Simulation summary

When KMgP in P4/nmm, tetragonal is calculated with r2SCAN+U, at the excited state's structure, the energy distance of the 5d state of divalent europium below the bottom of the conduction band is 0.92 eV.
We ran GGA-PBEsol on hcp Cu in P63/mmc, hexagonal (-1.2% biaxial strain in the (11-20) plane) and found that its theoretical energy gap is 0.00 eV. In experiments on unstrained Cu (Fm-3m), the band gap is 0 eV (a metal, no gap).
When ZrGe2SiO8 in C2, monoclinic is calculated with GGA-PBE (remark: doubtful), the hole effective mass (harmonic mean over directions) is 4.493 mₑ.
When ZrTiGe in R3m, rhombohedral is calculated with GGA-PBEsol (remark: without LO-TO splitting), the highest phonon wavenumber at q = 0 (without LO–TO splitting) is 285 1/cm.
When Er2CuGe4O12 in P-1 is calculated with GGA-PBE (remark: 4f moments left out), the max. atomic moment is 0.63 Bohr magnetons, the magnetization is 0.00 T and the energy gain of the FM state over the most stable alternative spin configuration is 0.0 meV per magnetic atom.
We ran rSCAN on Al2AsSb in P-4m2, tetragonal (+1% biaxial strain in the (001) plane) and found that its energy difference ΔE with respect to the unstrained lattice is 1.608 meV/atom and its mean in-plane stress σ_∥ (positive = tensile) is 0.991 GPa.
We ran r²SCAN on BaRu2O6 in P63/mmc, hexagonal and found that its theoretical smallest direct gap is 0.94 eV.
We ran GGA-PBE on Ni5AlSi2 in Pbam, orthorhombic and found that its heat of formation is -0.49 eV per atom.
We ran r2SCAN+rVV10 on RaFe2Se4 in I4/m and found that its theoretical smallest direct gap is 1.32 eV.
We ran r²SCAN on SrYS2 in R-3m, rhombohedral and found that its heat of formation is -2.35 eV per atom.
When Mn2Ni6H in Fm-3m, cubic (transition: Curie) is calculated with r2SCAN linear response, the Weiss constant θ from linear-response J_ij is 1643 K and the magnon bandwidth from linear-response theory is 211 meV.
When δ-NbH2 (+1.2% uniaxial strain along [001]) is calculated with PET-OMat-S (machine-learned potential), the cell volume per atom is 8.0 Å^3/atom. As measured, unstrained NbH2 (Fm-3m) has a volume of 7.92 Å³/atom (diffraction).
When GaS in Pnnm, orthorhombic is calculated with HSE, the theoretical energy gap is 2.58 eV. Experiment gives GaS (β) a band gap of 2.5 eV (indirect).
When 3C-AlN is calculated with GGA-PBEsol (remark: without LO-TO splitting), the highest phonon wavenumber at q = 0 (without LO–TO splitting) is 657 1/cm. As measured, AlN (F-43m) has a highest zone-centre phonon of 646 cm⁻¹ (film, infrared spectroscopic ellipsometry).
When CsBeI3 in Immm, orthorhombic is calculated with HSE, the theoretical energy gap is 4.96 eV.
We ran GGA-PBE on LaPt5 in P6/mmm and found that its cell volume per atom is 19.0 Å^3/atom. In the lab, it shows a volume of 18.42 Å³/atom (diffraction).
We ran r2SCAN+rVV10 on BaSi2O2N2 in Cmc21 and found that its ρ is 4.59 g/cc and its cohesion energy is 6.23 eV per atom.
We ran r2SCAN, of the electrons alone, at long wavelengths on Pb2Th5O12 in I4/mmm and found that its linear birefringence is 0.026 and its n is 2.215.
We ran r²SCAN on CaYH4 in P4/mmm, tetragonal and found that its resistivity ρ at 300 K is 28.4 micro-ohm cm.
We ran r²SCAN on RbAgTa2O6 in R3m, rhombohedral and found that its heat of formation is -2.52 eV per atom.
When the neutral O self-interstitial in LiH2OBr in Cmcm, orthorhombic (40-atom cell, from the pure elements) is calculated with WC (remark: doubtful: it includes the strain energy of another functional's geometry), the E_form is 0.79 eV.
We ran GGA-PBEsol on AgSn in I41/amd, tetragonal and found that its minimum optical phonon frequency ω_min at the Γ point (imaginary modes negative) is 53.12 1/cm.
When PtNiSi2 (010) in Pmc21, orthorhombic (11.6 Å film) is calculated with GGA-PBE (remark: doubtful: it includes the strain energy of another functional's geometry), the surface formation energy is 2.07 J/m².
When Sr2MnVO6 in Fm-3m, cubic is calculated with PBE+U, the cell volume per atom is 12.0 Å^3/atom.